First-principles data

Calculations on monoclinic MgGeO₃ (space group #11) (+1.2% equibiaxial strain in (001)) with SevenNet-0+D3(BJ) (machine-learned potential) yield a lowest q = 0 optical phonon frequency ν_opt (minus sign if imaginary) of 83.23 cm⁻¹.
Calculations on cubic Ga₄As₃Bi (space group #215) with GAM yield a lowest q = 0 optical phonon frequency ν_opt (minus sign if imaginary) of 59.99 cm⁻¹.
Calculations on rhombohedral KTlGe₂Br₆ (space group #146) with DFT-PBEsol yield a lowest q = 0 optical phonon frequency ν_opt (minus sign if imaginary) of 26.29 cm⁻¹.
Calculations on trigonal SnGe₁₂Si₃ (space group #156) with PET-MAD-S 1.6 (machine-learned potential) yield a lowest q = 0 optical phonon frequency ν_opt (minus sign if imaginary) of 29.39 cm⁻¹.
Calculations on Ba2AuAs (space group R-3m) with PET-OMAD-S (machine-learned potential) yield a lowest q = 0 optical phonon frequency ν_opt (minus sign if imaginary) of 56.46 cm⁻¹, a mean κ_lat (T = 300 K) of 1.310 W/mK, a lattice thermal conductivity perpendicular to the c axis at room temperature of 1.367 W/mK, a lattice thermal conductivity in the c direction at room temperature of 1.195 W/mK and an average lattice thermal conductivity of the isotopically pure crystal at room temperature of 1.310 W/mK.
With DFT-r2SCAN, we obtain for cubic Nb₆AlBi (space group #200) (using the Nb₆InBi cell parameters) a lowest q = 0 optical phonon frequency ν_opt (minus sign if imaginary) of 87.19 cm⁻¹.
Calculations on rhombohedral Fe₂Se₃ (space group #167) with DFT-PBEsol yield a lowest q = 0 optical phonon frequency ν_opt (minus sign if imaginary) of 123.7 cm⁻¹.
With DFT-PBEsol, we obtain for HfTi3O8 (space group Pm) a lowest q = 0 optical phonon frequency ν_opt (minus sign if imaginary) of 25.85 cm⁻¹, a relative permittivity ε_r (electronic contribution, averaged over directions) of 3.958 and an orientationally averaged refractive index in the long-wavelength limit of 1.989.
Calculations on tetragonal V₃Al (space group #123) with DFT-HSE06 yield a lowest q = 0 optical phonon frequency ν_opt (minus sign if imaginary) of 172.1 cm⁻¹.
With DFT-PBEsol, we obtain for Sn3HfO8 (space group P-4m2) (at 2.5 GPa) a lowest q = 0 optical phonon frequency ν_opt (minus sign if imaginary) of 40.87 cm⁻¹.
With DFT-HSE06, we obtain for InAl6P6As (space group R3m) a lowest q = 0 optical phonon frequency ν_opt (minus sign if imaginary) of 44.21 cm⁻¹.
Calculations on AlAs (+2% equibiaxial strain in (111)) with DFT-PBEsol yield a lowest q = 0 optical phonon frequency ν_opt (minus sign if imaginary) of 338.6 cm⁻¹, a relative permittivity ε_r (electronic contribution, averaged over directions) of 9.785, an orientationally averaged refractive index in the long-wavelength limit of 3.128 and a Δn (n_e − n_o) of -0.042. As measured, unstrained AlAs (F-43m) has an electronic permittivity of 8.16 and a refractive index of 2.95 (at 850 nm).